Calculated properties

Q: What does HSE12 give for Ta₂VO₆ [P4₂/mnm, #136] (remark: not the ground state)?
A: The calculated widest gap in the density of states around E_F is 2.050 eV, the calculated HOMO-LUMO gap is 2.050 eV and the largest atomic spin magnetic moment is 2.375 Bohr magnetons.

Task: estimate the RS-DDH result for Zn₄O₃S [I4̄2m, #121].
Answer: calculated widest gap in the density of states around E_F 2.332 eV and calculated HOMO-LUMO gap 2.332 eV

Task: estimate the HSE result for melilite-type Ca₂CoSi₂O₇.
Answer: calculated widest gap in the density of states around E_F 4.325 eV, calculated HOMO-LUMO gap 4.325 eV and largest atomic spin magnetic moment 2.595 Bohr magnetons
In experiments on Ca2CoSi2O7 (P-421m), the ordered moment is 3.1 μB (melilite (averaged tetragonal structure), single crystal, for Co, 2 K, single-crystal neutron diffraction).

Task: estimate the HSE result for a Mg-for-Au substitution (MgAu) in K₅AuO₂Te [P4/mmm, #123] (1 out of 4).
Answer: calculated widest gap in the density of states around E_F 1.487 eV, calculated HOMO-LUMO gap 0.364 eV, net μ_spin per cell 1 Bohr magnetons and largest atomic spin magnetic moment 0.027 Bohr magnetons

Task: estimate the HSE03 result for an As-for-S substitution (AsS) (site 1 of 3) in hexagonal gallium sesquisulfide [P6₁, #169] (1 out of 18).
Answer: calculated widest gap in the density of states around E_F 1.302 eV, net μ_spin per cell 1 Bohr magnetons and largest atomic spin magnetic moment 0.376 Bohr magnetons
In the lab, undoped Ga2S3 (α, monoclinic, Cc) shows an optical gap of 3.44 eV.

Task: estimate the r²SCAN result for a Bi-for-S substitution (BiS) (site 2 of 3) in Cd₃Zn₄S₃Te₄ [R3m, #160] (1 out of 9) (remark: doubtful: the moment doesn't fit the electron count, so bands are partly filled on this k-mesh).
Answer: calculated widest gap in the density of states around E_F 0.403 eV and calculated HOMO-LUMO gap 0.000 eV

Q: What does r2SCAN+D3(BJ)-ATM give for MgCd₄Zn₃S₈ [Cm, #8]?
A: The calculated widest gap in the density of states around E_F is 2.055 eV and the calculated HOMO-LUMO gap is 2.055 eV.

Q: What does r²SCAN give for In substituting for Cd in MgCd2HgTe4 [Amm2] (1 in 8)?
A: The calculated widest gap in the density of states around E_F is 0.680 eV and the calculated HOMO-LUMO gap is 0.000 eV.

Q: What does WC give for wurtzite-derived Zn₃MoN₄?
A: The calculated widest gap in the density of states around E_F is 2.103 eV and the calculated HOMO-LUMO gap is 2.103 eV.

Q: What does DD-r2SCANH give for a neutral As-on-Ga antisite (next to 2 P and 2 Sb) in Ga4P2AsSb [P-4m2] (32-atom cell)?
A: The calculated widest gap in the density of states around E_F is 0.381 eV and the calculated HOMO-LUMO gap is 0.381 eV.

Q: What does WC give for a Ge-for-Sn substitution (GeSn) in MgTl₂SnS₄ [I4̄2m, #121] (1 out of 4)?
A: The calculated widest gap in the density of states around E_F is 0.780 eV and the calculated HOMO-LUMO gap is 0.780 eV.

Task: estimate the r²SCAN result for Sb substituting for Te in CsAcTe2 [R-3m] (7.14% Sb) (remark: doubtful: the cells may be in different spin or electronic states, so their differences needn't come from the stated change).
Answer: calculated widest gap in the density of states around E_F 1.317 eV and calculated HOMO-LUMO gap 0.346 eV

Task: estimate the RS-DDH result for alpha-TeO2 [P41212].
Answer: calculated widest gap in the density of states around E_F 4.588 eV and calculated HOMO-LUMO gap 4.588 eV
Experimentally, it has an optical gap of 3.75 eV (α).

Task: estimate the HSE result for ringwoodite (magnesium orthosilicate).
Answer: calculated widest gap in the density of states around E_F 6.984 eV and calculated HOMO-LUMO gap 6.984 eV
Experimentally, Mg2SiO4 (forsterite, Pnma) has a band gap of 8.8 eV.

Q: What does r2SCAN+D3(BJ) give for a neutral As vacancy (VAs) (site 5 of 6) in In₄GaBAs₆ [P1, #1] (cell size N_atoms = 36)?
A: The calculated widest gap in the density of states around E_F is 0.215 eV and the calculated HOMO-LUMO gap is 0.000 eV.

Task: estimate the AK13 result for Ca₂SeTe [P4/mmm, #123].
Answer: calculated widest gap in the density of states around E_F 3.017 eV and calculated HOMO-LUMO gap 3.017 eV

Q: What does HSE give for the neutral O interstitial (Oᵢ) in CsF₂ [I4/mmm, #139] (cell size N_atoms = 30)?
A: The calculated widest gap in the density of states around E_F is 3.645 eV and the calculated HOMO-LUMO gap is 3.645 eV.

Q: What does HSE give for a Fe-for-Nb substitution (FeNb) in fergusonite lutetium niobate [C2/c, #15] (1 out of 4)?
A: The calculated widest gap in the density of states around E_F is 2.447 eV, the calculated HOMO-LUMO gap is 2.447 eV, the net μ_spin per cell is 3 Bohr magnetons and the largest atomic spin magnetic moment is 2.704 Bohr magnetons.

Q: What does r²SCAN give for GaAl7P4As4 [P1]?
A: The calculated widest gap in the density of states around E_F is 1.722 eV and the calculated HOMO-LUMO gap is 1.722 eV.

Q: What does DD-r2SCANH give for AgCuCdSiTe₄ [I4̄, #82]?
A: The calculated widest gap in the density of states around E_F is 1.184 eV and the calculated HOMO-LUMO gap is 1.184 eV.

Q: What does HSE give for a sheet of Bi2Sb4S4Te5?
A: The calculated widest gap in the density of states around E_F is 0.958 eV and the calculated HOMO-LUMO gap is 0.958 eV.

Q: What does HSE give for a K-for-Cs substitution (KCs) in Cs₂PdI₂Cl₄ [I4/mmm, #139] (1 out of 8)?
A: The calculated widest gap in the density of states around E_F is 1.697 eV and the calculated HOMO-LUMO gap is 1.697 eV.

Task: estimate the r2SCAN0 result for Fr₃HCl₂ [P3̄m1, #164].
Answer: calculated widest gap in the density of states around E_F 4.498 eV and calculated HOMO-LUMO gap 4.498 eV

Task: estimate the TASK result for In₅Al₃As₆Sb₂ [P1, #1].
Answer: calculated widest gap in the density of states around E_F 1.191 eV and calculated HOMO-LUMO gap 1.191 eV